Laboratory data

## YB12 (Fm-3m, Z = 4)
Measured results
conventional cell volume: 421.9 Å³

## EuAl2Si2 (P-3m1, 5 atoms per cell, 293 K, diffraction)
Measured results
conventional cell volume: 109.9 Å³

## YRu4B4 (I41/acd, Z = 8, single crystal, 293 K, single-crystal X-ray diffraction)
Measured results
conventional cell volume: 830.4 Å³

## Zr3AlC2 (P63/mmc, Z = 2)
Measured results
conventional cell volume: 191.6 Å³